Computed values

We ran r2SCAN+U on AgFeO<sub>2</sub> [C2/c, monoclinic] (T = 300 K) and found that its a-axis κ<sub>ph</sub> within one 100 nm crystallite is 5.5 W/(m·K), its single-grain lattice thermal conductivity κ<sub>l</sub> (b axis, 100 nm grain) is 7.8 W/(m·K) and its c-axis κ<sub>ph</sub> within one 100 nm crystallite is 8.5 W/(m·K).
We ran HSE06 + spin-orbit coupling on positive charge carriers (holes) in YAlO<sub>3</sub> [R-3c, rhombohedral] and found that its thermoelectric power (TEP) at 300 K with doping of 1e+18 per cubic centimetre is 555 μV K⁻¹, its thermoelectric power (TEP) at 300 K with doping of 1e+19 per cubic centimetre is 359 μV K⁻¹, its thermoelectric power (TEP) at 300 K with doping of 1e+20 per cubic centimetre is 185 μV K⁻¹ and its thermoelectric power (TEP) at 300 K with doping of 1e+21 per cubic centimetre is 106 μV K⁻¹.
We ran DFT (r2SCAN) on Y3AmV4O16 [C222] and found that its magnetic moment per atom is 0.2 μB/atom.
We ran DFT (r2SCAN) on LaSc<sub>3</sub>Se<sub>6</sub> [P2<sub>1</sub>/m, monoclinic] and found that its B<sub>0</sub> is 67 GPa.
We ran r2SCAN+rVV10 on the (001) surface of In2SnSe4 [C2/m] (ending in half a plane of SnSe2 over In) and found that its γ<sub>surf</sub> is 0.4 J/m².
We ran HSE06+BSE on Cs<sub>2</sub>SrPbCl<sub>6</sub> [Fm-3m, cubic] and found that its lowest direct exciton binding energy is 0.819 eV, its lowest bright exciton energy is 4.489 eV and its index of refraction at 589 nm (excitons included) is 1.884.
When Fr2RbH3 [I4/mmm] is calculated with r2SCAN+rVV10 shifted to the HSE06 gap, the n(0) is 1.76, the high-frequency dielectric constant is 3.09, the index of refraction n for 589 nm light is 1.83, the zero-frequency electronic birefringence Δn(0) is 0.010, the optical anisotropy Δn (589 nm) is 0.015 and the Abbe number is 11.
We ran r2SCAN with HSE06 band edges on W<sub>Sb</sub> in SbO(AsO<sub>4</sub>) [P2<sub>1</sub>2<sub>1</sub>2<sub>1</sub>, orthorhombic] (remark: further charges may be stable) and found that its FWHM at 300 K of the luminescence from hole capture by a centre of charge 0 is 0.66 eV.
We ran DFT (PBEsol) on Ga<sub>5</sub>P<sub>2</sub>Sb<sub>3</sub> [I-4m2, tetragonal] and found that its lowest q = 0 optical phonon frequency ν<sub>opt</sub> (minus sign if imaginary) is 44.64 cm-1.
We ran DFT (r2SCAN) on Zr8C4O3 [R-3m] and found that its calculated band-gap energy is 0.0 eV.
When the (010) surface of NaY<sub>2</sub>CuSe<sub>4</sub> [Cmcm, orthorhombic] is calculated with DFT (r2SCAN), the E<sub>vac</sub> − E<sub>VBM</sub> is 3.7 eV.
When MnTh<sub>2</sub>C<sub>4</sub> [Ibam, no. 72] is calculated with DFT (r2SCAN), the atomic volume is 15 Å^3/atom.
We ran r2SCAN+rVV10 on monoclinic AlWO<sub>4</sub> (20-1) with a hexagonal MoS<sub>2</sub> (0001) overlayer and found that its interfacial work of separation is 0.32 J/m², its shortest nearest-neighbour distance across the interface is 2.96 Å and its interface dipole potential step ΔV is -0.13 eV.
We ran r2SCAN with HSE06's shift on Ge<sub>0.07</sub>As<sub>0.25</sub>Sb<sub>0.06</sub>Te<sub>0.62</sub> glass (remark: a learned potential made the glass; this method failed a lab check: Tauc gap, between like materials) and found that its calculated band gap energy by the Tauc method is 0.611 eV.
When Au<sub>P</sub> in Ag<sub>3</sub>PS<sub>4</sub> [Pmn2<sub>1</sub>, orthorhombic] (1/4 substitution) is calculated with DFT (r2SCAN), the substitution energy E<sub>sub</sub> is 3.4 eV.
In the lab, As2Se3 (P21/c) shows a band gap of 2.1 eV (crystalline). We ran r2SCAN + spin-orbit coupling on monoclinic As<sub>2</sub>Se<sub>3</sub> and found that its bandgap (r2SCAN, SOC included) is 1.51 eV.
We ran r2SCAN with HSE06's shift on Al<sub>0.78</sub>Mg<sub>0.22</sub>O<sub>1.39</sub> glass (remark: a learned potential made the glass) and found that its calculated band gap energy by the Tauc method is 5.238 eV and its real part of the refractive index at 633 nm is 1.664.
When Pd3Pt2Ag [P4/mmm] is calculated with DFT (r2SCAN), the Curie transition temperature is 181 K, the magnetic ordering temperature in the mean-field approximation is 262 K, the Curie–Weiss temperature is 260 K and the width of the magnon spectrum is 519 meV.
We ran r2SCAN+rVV10 on C<sub>8</sub>H<sub>12</sub>N<sub>6</sub>O<sub>3</sub> [P-1, triclinic] and found that its ΔH<sub>f</sub> is -0.3 eV atom⁻¹.
Experiment gives AgSbTe2 (P4/mmm) a volume of 27.91 Å³/atom (293 K, diffraction). We ran PET-MAD-S 1.6 (machine-learned potential) on AgSbTe<sub>2</sub> [Cmmm, orthorhombic] and found that its atomic volume is 28 Å^3/atom.
When ScPdPtAl [F-43m, cubic] is calculated with DFT (r2SCAN), the unscreened plasma energy of the conduction electrons is 5.93 eV, the lowest-energy plasmon is 12.90 eV, the quasi-static Q<sub>LSPR</sub> (−ε<sub>1</sub>/ε<sub>2</sub>) at 633 nm is 1.2, the solar-weighted absorptance of an optically thick sample is 36 %, the daylight transmittance of a 10 nm film is 53 % and the average interband ε₂ between 800 and 2500 nm is 34.
When silicon aluminum oxynitride glass (Al/(Si+Al) = 0.09, N/(N+O) = 0.47) is calculated with r2SCAN+rVV10 (remark: a learned potential made the glass), the mass per unit volume is 2.748 g/cm3, the Young's modulus is 152.428 GPa, the cation coordination number (mean) is 4.009, the average bond distance is 1.700 Å and the formation energy per atom (E<sub>form</sub>) is -1.980 eV atom⁻¹.
When NaTlBr2 [R-3m] is calculated with r2SCAN+rVV10, the electron effective mass is 0.55 m_0.
When CaP<sub>2</sub>S<sub>6</sub> [C2/c, monoclinic] is calculated with DFT (r2SCAN), the formation energy relative to the convex hull is 90 meV per atom, the cohesion energy is 3.64 eV atom⁻¹ and the crystal density is 2.28 g/cm3.
When Fe migration by the interstitial mechanism in MoS2 (bulk 2H, charge +1, unpaired electrons: 3) is calculated with CCSD(T) embedded in RPA+ (remark: The program warned of gap_may_close; The program warned of embedding_open_shell_cut and gap_may_close; this method missed its lab check), the migration energy barrier E<sub>m</sub> within the (0 0 1) plane is 0.46 eV.
We ran r2SCAN+U on NiIrF6 [P-31c] and found that its atomic volume is 12 Å^3/atom.
We ran r2SCAN with HSE06 band edges on a crystalline Hf<sub>3</sub>Cd gate on a-Al<sub>2</sub>O<sub>3</sub>, with 7 O/nm² at the interface (remark: a learned potential made the glass; doubtful) and found that its E<sub>F</sub> − E<sub>v</sub> at the interface is 5.001 eV.
When Rb<sub>2</sub>CaMgSb<sub>2</sub> [P-4m2, tetragonal] (using the Rb<sub>2</sub>CaMgBi<sub>2</sub> cell parameters) is calculated with hybrid DFT (HSE06), the calculated minimum vertical band gap is 1.644 eV, the VRH shear modulus G is 10.91 GPa, the VRH Young's modulus is 26.53 GPa, the stiffness matrix element C11 is 38.25 GPa, the stiffness matrix element C12 is 5.91 GPa and the stiffness matrix element C13 is 8.65 GPa.
When Sc<sub>2</sub>SiGeSe<sub>6</sub> [R3, rhombohedral] (biaxially strained by -1.5% in the (0001) plane) is calculated with HSE06+D3(BJ), the lowest q = 0 optical phonon frequency ν<sub>opt</sub> (minus sign if imaginary) is 84.62 cm-1.
We ran HSE06 with r2SCAN's spin-orbit shift on a PdSe<sub>2</sub>/MoSSe van der Waals heterostructure and found that its calculated energy gap of MoSSe is 1.94 eV and its calculated energy gap of PdSe<sub>2</sub> is 2.25 eV.
We ran DFT (r2SCAN) on CaGaO(BO<sub>3</sub>) [Ccc2, orthorhombic] and found that its pressure shift rate of the highest-frequency vibrational mode is 6.8 cm-1/GPa, its Grüneisen parameter γ<sub>i</sub> of the highest-wavenumber mode is 0.44, its smallest Gruneisen parameter of phonon modes at 50 cm-1 and above is -4.3 and its elastic bulk modulus is 88 GPa.
When InIrF<sub>6</sub> [C2/m, monoclinic] is calculated with r2SCAN+rVV10 (remark: without LO-TO splitting), the highest optical phonon frequency at Γ is 635 cm-1.